Calculations on Y2Pt3CuAl4 (#115) with r²SCAN yield an intraband plasma frequency of 4.71 eV, a root-mean-square Fermi velocity of 4.90 ×10⁵ m/s, a bulk resistivity × electron mean free path of 11.9 ×10⁻¹⁶ Ω m², a lowest free-carrier plasma energy of 3.10 eV, a largest principal plasma frequency of 5.33 eV and a resistivity–mean free path product along the best axis of 9.39 ×10⁻¹⁶ Ω m².

Calculations on Gd2HfO5 (#15) (at 300 K) with r²SCAN yield a median mean free path of heat carriers of 4.9 nm, a v_median of heat-carrying phonons of 1.8 km/s and a median lifetime of the phonons responsible for heat conduction of 2.7 ps.

Calculations on CaZnSi (#194) with HSE yield a theoretical band gap of 0.00 eV.

Calculations on RbEuZrF7 (#63) with HSE yield a theoretical minimum direct band gap of 2.50 eV.

With mBJ, we obtain for zircon-type ZrSiO4 (on the r2SCAN structure) a theoretical minimum direct band gap of 5.77 eV.

With HSE, we obtain for Ga2Se2Te (#109) (-1% biaxial strain in the (100) plane) (remark: doubtful) an average electron effective mass of 0.39 mₑ.

With r²SCAN+rVV10, we obtain for MgO(100) grown on WSi2(001) (remark: this method missed its lab check) a bulk static εr of the film material along the surface normal of 9.38 and a high-frequency relative permittivity ε∞ of the film's bulk crystal along the interface normal of 3.01.

Calculations on MnGe2Te2F2 (P-4m2) with r²SCAN shifted to the HSE06 gap yield an ordinary index no at 589 nm (E ⊥ c) of 4.76 and a RI at 589 nm (along c) of 3.78.

Calculations on La2Pd2Pt6Sb (#38) with r²SCAN yield an imaginary part of the interband dielectric function at 0.5 eV of 54, an imaginary part of the interband dielectric function at 0.75 eV of 46, an imaginary part of the interband dielectric function at 1 eV of 39, an imaginary part of the interband dielectric function at 1.25 eV of 38, an imaginary part of the interband dielectric function at 1.5 eV of 31 and an imaginary part of the interband dielectric function at 2 eV of 20.

With GGA-PBEsol, we obtain for Y2ZnGa (#38) a bulk modulus of 65 GPa.

Calculations on LiAgSc2S4 (#74) with r²SCAN yield a bulk modulus of 71 GPa.

With MACE-MPA-0 (machine-learned potential), we obtain for PbB2SiO6 (#148) a lowest optical phonon frequency at Γ (imaginary shown as negative) of 83.22 1/cm.

With GGA-PBEsol, we obtain for Fe6In2SnSb (#187) (spins ferromagnetic) a DOS near EF (about ±0.4 eV) of 0.951 states/eV per atom, a near-EF spin polarization of -43.25 % and a maximum local spin moment of 2.372 μ_B.

Calculations on barium digermanate (#15) with r²SCAN yield a lowest optical phonon frequency at Γ (imaginary shown as negative) of -28.76 1/cm, an orientationally averaged electronic relative permittivity εr,∞ of 3.767 and a long-wavelength index of refraction (isotropic average) of 1.941.

With r²SCAN, we obtain for Sr2SnIrO6 (#14) a mean atoms-in-molecules (AIM) charge on Sr of 1.62 e, a mean atoms-in-molecules (AIM) charge on Sn of 2.56 e, a mean atoms-in-molecules (AIM) charge on Ir of 1.78 e and a mean atoms-in-molecules (AIM) charge on O of -1.26 e.

Calculations on a vacancy of O next to interstitial H in alpha-Al2O3 (R-3c) with PBE0 yield an E_bind (V_O²⁺ + H_i⁺ → (V_O–H_i)³⁺, energy cost of separating the pair) of -0.07 eV, an E_bind (V_O⁰ + H_i⁻ → (V_O–H_i)⁻, energy cost of separating the pair) of 0.46 eV and an E_bind (V_O²⁻ + H_i⁻ → (V_O–H_i)³⁻, energy cost of separating the pair) of 0.63 eV.

Calculations on Cs2CaMnBr6 (#164) with HSE yield a theoretical band gap of 4.63 eV.

Calculations on the (110) surface of AuAl (P21/m) (ending in Al over Al and 2 Au) with r²SCAN yield an electron work function of 4.26 eV.

With r²SCAN, we obtain for Zr5AuBi3 (#193) an intraband plasma frequency of 2.68 eV, a root-mean-square Fermi velocity of 3.99 ×10⁵ m/s, a bulk resistivity × electron mean free path of 29.2 ×10⁻¹⁶ Ω m², a lowest free-carrier plasma energy of 2.12 eV, a largest principal plasma frequency of 3.53 eV and a resistivity–mean free path product along the best axis of 18.0 ×10⁻¹⁶ Ω m².

Calculations on holes in the valence band of magnesium hexafluoroarsenate (#2) with r²SCAN + SOC (remark: The holes are so heavy that they may hop rather than move in bands, which the calculation assumes) yield a Seebeck coefficient α for a doping density of 1e+18/cm³ at 300 K of 855 uV/K, a Seebeck coefficient α for a doping density of 1e+19/cm³ at 300 K of 656 uV/K, a Seebeck coefficient α for a doping density of 1e+20/cm³ at 300 K of 458 uV/K and a Seebeck coefficient α for a doping density of 1e+21/cm³ at 300 K of 263 uV/K.

With r²SCAN with HSE06 band edges, we obtain for O_I in DyBi2O4I (#123) (in the growth that favours it most) a ΔHf (EF = E_VBM + Eg/2) of 0.81 eV.

With r²SCAN, we obtain for YScGa (#189) a volume-normalized absorption cross section of a small nanosphere in water (400–700 nm) of 21 μm²/μm³ and a volume-normalized absorption cross section of a small nanosphere in water (700–1350 nm) of 5.4 μm²/μm³.

With r²SCAN, we obtain for D023 zirconium trialuminide an E_form of -0.53 eV per atom. Measurements on it find a formation enthalpy of -206.4 kJ/mol (D023 tetragonal (tI16), 298 K, solution calorimetry in liquid Al).

With r²SCAN+rVV10 shifted to the HSE06 gap, we obtain for Cs2TiTeS2 (#63) a refractive index na at 589 nm of 2.41, a RI at 589 nm (along b) of 2.87 and a RI at 589 nm (along c) of 3.29.